Computed values

crystal, symmetry, case, theory, remark, result, experimental value
ordered Ge0.3125Si0.6875, P1, "Al atom occupying a Ge lattice site, Wyckoff position 1a at (0.49, 0.43, 0.69), chemical potentials most favourable to the defect", r2SCAN with HSE06 band edges, -, defect formation enthalpy with the Fermi energy at midgap 0.34 eV, -
GaInSe3, C2/m, -, HSE06, -, calculated Eg^dir 1.45 eV; calculated electronic band gap Eg with SOC included 1.40 eV, -
KYMgS3, P21/m, -, r2SCAN+rVV10, -, energy above the convex hull 110 meV per atom; cohesive energy (E_coh) 4.64 eV atom⁻¹; D_calc 2.59 g/cm³, -
As4ClFrO6, P6/mmm, at T = 300 K, r2SCAN+rVV10, -, median group velocity of heat-carrying phonons along the direction of highest thermal conductivity 2.7 km/s; median phonon scattering time for heat-carrying modes in the direction of best heat conduction 1.7 ps, -
Rh4SiZn3, R-3m, -, r2SCAN, "metallic, and in good metals electrons carry most of the heat", B/G 2.29; longitudinal speed of sound 5.76 km/s; transverse speed of sound 3.02 km/s; average speed of sound 3.38 km/s; Debye temp. 428 K; minimum lattice thermal conductivity 1.2 W/mK, -
AlCo2O4, Imma, -, r2SCAN+U, -, 1D u_rms(Co) at 0 K 0.035 Å; 1D u_rms(Al) at 0 K 0.042 Å; 1D u_rms(O) at 0 K 0.048 Å, -
CuPd(110) on TiN(001) (rock salt structure), -, -, r2SCAN+rVV10, -, reversible work per unit area to separate the interface into two free surfaces 2.46 J/m²; W_adh (upper limit 2 × metal surface energy) 2.46 J/m²; contact angle 75 deg; interfacial separation 2.23 Å, -
FeMn2Pt, P4/mmm, -, PBEsol+SOC, doubtful, D(E) averaged from about 0.2 eV below to about 0.2 eV above EF 1.498 states/eV per atom; max. atomic spin moment ms 1.306 μB; maximum absolute m_orb over all atomic sites 0.069 μB, -
Ag3ZnIn, P21/m, -, r2SCAN, -, electrical resistivity of a square nanowire 8 nm wide at 300 K (r2SCAN) 15.3 micro-ohm cm, -
Au4CaSnZn2, R-3m, -, r2SCAN, -, bare plasma frequency ωpl 5.70 eV; Fermi-surface rms average of vF 8.13 ×10⁵ m/s; ρ0 × λ 13.4 ×10⁻¹⁶ Ω m²; plasma frequency along the direction where it is lowest 4.01 eV; maximum Drude plasma frequency 6.38 eV; ρ0λ along the best axis 11.4 ×10⁻¹⁶ Ω m², -
Pd2RhY3, Cmmm, -, r2SCAN, -, CIELAB lightness 73; a* value 5; color parameter b* 9; chroma C* 10, -
a-AlN, -, "Ge atom occupying an Al site, averaged over sites", HSE06, this method failed its lab check in oxides; a learned potential made the glass, ε(0/+1) − Ev 2.37 eV; Ec − ε(0/+1) 1.14 eV; ε(-1/0) − Ev 1.99 eV; Ec − ε(-1/0) 1.53 eV; ε(-1/+1) − Ev 2.18 eV; Ec − ε(-1/+1) 1.33 eV, -
C14H14O2, P-1, -, r2SCAN+rVV10 shifted to the HSE06 gap, -, direct-transition absorption onset at α = 1 × 10⁴ cm⁻¹ 4.81 eV; calculated absorption threshold measured from the band-gap energy 0.00 eV; direct-transition absorption onset at α = 10 × 10⁴ cm⁻¹ 5.25 eV; α_dir(589 nm) 0.00 per μm; ideal solar cell efficiency for a 0.5 μm thick absorber with direct absorption only 0.0 %, -
BaGe2In6, P4/mmm, -, r2SCAN, -, bare intraband plasma frequency ħω_p 5.45 eV; first (lowest) plasmon energy 11.30 eV; localized surface plasmon resonance quality factor −ε1/ε2 at 633 nm 0.84; solar energy absorption of an opaque layer 24 %; luminous transmittance of a 10 nm thick film 16 %; hyperbolic bandwidth 0.00 eV, -
Cu4Ga2Mg3, C2/m, -, r2SCAN, -, Cu 3d partial density of states at the Fermi level per eV per Cu atom 0.065; Ga 4s partial density of states at the Fermi level per eV per Ga atom 0.051; Ga 4p partial density of states at the Fermi level per eV per Ga atom 0.40, -
BaPdCuSi2, I-4m2, -, r2SCAN, -, real dielectric function ε1(633 nm) -3.8; dielectric loss factor ε″ at 633 nm wavelength 9.8, -
a-W5SiB4, -, -, r2SCAN, a learned potential made the glass; this method failed its lab check, overall thermal conductivity λ at 300 K 4.50 W/mK; charge-carrier thermal conductivity at 300 K 4.01 W/mK; κ_lat at T = 300 K 0.49 W/mK, -
LaNaS4Sr2, P2/m, -, r2SCAN+rVV10, -, effective mass of holes in a direction inclined at 4° to [101] 0.99 mₑ; hole effective mass along the b axis 1.6 mₑ; effective mass of holes in a direction inclined at 4° to [10−1] 2.7 mₑ, -
IrLiS2, P-3m1, -, r2SCAN+D3(BJ), without LO-TO splitting, highest-frequency Γ mode without LO–TO splitting 355 cm⁻¹, -
Ni2Si6Ti, P-3m1, "biaxial ε∥ = -2%, (0001) plane", PBEsol, -, volume per atom 14 Å3/atom, -
CoV8, I4/mmm, -, r2SCAN, -, shear modulus μ 51 GPa, -
BaHf9N12, C2/m, -, r2SCAN+rVV10, -, calculated energy band gap 0.0 eV, -
SbSe8V4, I-4m2, -, r2SCAN, -, magnitude of the V spin magnetic moment with spin-orbit coupling 1.83 μB; total spin magnetization with SOC 7.80 μB per formula unit, -
Ni3Pd4 (111), C2/m, -, r2SCAN, -, work function Φ 4.7 eV, -
ordered Mg0.125Zn0.875Se, F-43m, native Se interstitial, r2SCAN with HSE06 band edges, -, number of unpaired electrons in the +2 charge state 0.00; number of unpaired electrons in the +1 charge state 1; number of unpaired electrons in the 0 charge state 0.00, -
F7SrV, P21/m, -, r2SCAN, -, first-neighbor distance r(V–F) 1.78 Å; first-neighbor distance r(Sr–F) 2.48 Å, -
Br6CdKSb, P312, -, PBEsol, -, C44 5.07 GPa; ω_max(Γ) of the simulation cell 175.8 cm⁻¹; Poisson's ratio νH in the Hill approximation 0.331; longitudinal sound speed in the polycrystalline material 2.184 km/s; S-wave velocity of the polycrystalline material 1.098 km/s; Debye characteristic temperature from elastic data 111.9 K, -
Al2O8P2, Imm2, -, r2SCAN, -, volume per atom 19 Å3/atom, Al2O8P2 (P3121): volume = 12.89 Å³/atom (diffraction)
MnNiSnTe3, Cmcm, -, r2SCAN+rVV10, -, first-neighbor distance r(Ni–Te) 2.57 Å; first-neighbor distance r(Ni–Sn) 2.58 Å; first-neighbor distance r(Mn–Te) 2.73 Å, -
CdPb3SnTe5, R3m, -, r2SCAN, -, electron band mass 0.13 mₑ, -
Cd5PbSTe5, R3, -, r2SCAN, -, hole effective mass (harmonic mean over directions) 0.735 mₑ; Voigt–Reuss–Hill shear modulus 9.52 GPa; E_Hill 26.26 GPa; C11 49.10 GPa; C12 35.73 GPa; C13 25.10 GPa, -
In2SiTe6, C2/c, -, r2SCAN+rVV10, -, energy above the convex hull 121 meV per atom; cohesive energy (E_coh) 2.96 eV atom⁻¹; D_calc 5.04 g/cm³; formation enthalpy with spin-orbit coupling -0.161 eV atom⁻¹, -